Simulation summary

Q: What does HSE give for monoclinic AgGaTeSe(010) surface (space group #9) (terminated by GaSe over AgTe, from the bulk band edges)?
A: The surface electron affinity is 4.38 eV.

Task: estimate the HSE12 result for a freestanding sheet of WMo2Se4Te2 (remark: doubtful).
Answer: electron affinity 3.82 eV

Task: estimate the rev-vdW-DF2 result for a freestanding sheet of trigonal Hf3S4Se2 (space group #157) (4 layers) (remark: doubtful).
Answer: surface electron affinity 5.49 eV

Q: What does HSE give for the (10-11) surface of CdI2-type GeI2 (space group P-3m1) (ending in I over Ge, from the bulk band edges)?
A: The surface electron affinity is 3.71 eV.

Q: What does r²SCAN give for pyrochlore yttrium hafnate(110) surface (space group #227) (terminated by a half layer of O over a half layer of YHf, a half layer of O and YHfO3, from the bulk band edges)?
A: The surface electron affinity is 2.15 eV.

Task: estimate the HSE result for triclinic CoC8O4F4·4H2O(1-10) surface (space group #2) (terminated by H over OH, a half layer of O, H and F, from the bulk band edges).
Answer: surface electron affinity 2.89 eV

Task: estimate the HSE result for the (100) surface of KNa2BN2 (space group I4/mmm) (ending in KNa2BN2 over KNa2BN2, from the bulk band edges).
Answer: surface electron affinity -0.28 eV

Q: What does r²SCAN give for a sheet of ScSbSe3 (+0.8% biaxial strain in its plane) (remark: doubtful)?
A: The electron affinity is 5.22 eV.

Task: estimate the HSE result for monoclinic AgVOF4(001) surface (space group #14) (terminated by F over O, from the bulk band edges).
Answer: surface electron affinity 5.06 eV

Task: estimate the GGA-PBEsol result for the (010) surface of Tl2HfSe3 (space group P21/m) (4.0 Å film).
Answer: surface electron affinity 3.73 eV

Task: estimate the GGA-PBEsol result for a (11-20) slab of rhombohedral CdS (cadmium sulphide) (space group #160) (4.1 Å film).
Answer: surface electron affinity 3.81 eV
In experiments on CdS (P63mc), the surface electron affinity is 4.8 eV (single crystal, photoemission).

Task: estimate the HSE result for tetragonal Cs3CoBr5(100) surface (space group #140) (terminated by Cs over 2 Br, from the bulk band edges).
Answer: surface electron affinity 2.31 eV

Task: estimate the HSE result for the (011) surface of Sr2InIrO6 (space group P21/c) (ending in O over Sr, from the bulk band edges).
Answer: surface electron affinity 3.93 eV

Q: What does r²SCAN+rVV10 give for trigonal CoPbO6At(11-20) surface (space group #149) (7.8 Å film)?
A: The surface electron affinity is 5.94 eV.

Q: What does GGA-PBEsol give for the (001) surface of Mg3SSe2 (space group Immm) (11.4 Å film)?
A: The surface electron affinity is 3.78 eV.

Task: estimate the HSE result for 33R-silicon carbide(01-12) surface (space group #160) (terminated by Si over C (out of SiC) and Si, from the bulk band edges).
Answer: surface electron affinity 3.25 eV
Measurements on SiC (4H, P63mc) find a surface electron affinity of 3.17 eV.

Q: What does HSE give for a (10-11) slab of rhombohedral Sc2S3 (scandium sesquisulfide) (space group #148) (terminated by a half layer of Sc over S and S, from the bulk band edges)?
A: The surface electron affinity is 3.73 eV.

Task: estimate the r²SCAN+rVV10 result for the (100) surface of CuHg2AlTe4 (space group Pmn21) (ending in Hg2Te2 over CuAlTe2, from the bulk band edges).
Answer: surface electron affinity 4.34 eV

Task: estimate the GGA-PBEsol result for orthorhombic SnGe2(001) surface (space group #74) (6.0 Å film, hydrogen-capped).
Answer: surface electron affinity 3.73 eV

Task: estimate the HSE result for monoclinic Ba2InSn(10-1) surface (space group #11) (terminated by 2 Ba over InSn, from the bulk band edges).
Answer: surface electron affinity 2.02 eV

Task: estimate the HSE result for cubic NiGaCr4S8(110) surface (space group #216) (terminated by S (out of CrS2) over CrS (out of CrS2), NiGaCr2S4 and CrS2, from the bulk band edges).
Answer: surface electron affinity 4.60 eV

Task: estimate the HSE result for the (10-10) surface of CaMg2Bi2 (space group P-3m1) (ending in half a plane of Ca over MgBi, from the bulk band edges).
Answer: surface electron affinity 2.13 eV

Task: estimate the HSE12 result for a thin film exposing the (001) face of Ba4PbAt4 (about 11 Å thick (on the ordered crystal's own axes)).
Answer: electron affinity 2.44 eV

Task: estimate the r²SCAN+rVV10 result for triclinic Y6RuI10(011) surface (space group #2) (terminated by I over I, I, Y, Y and Y, from the bulk band edges).
Answer: surface electron affinity 3.82 eV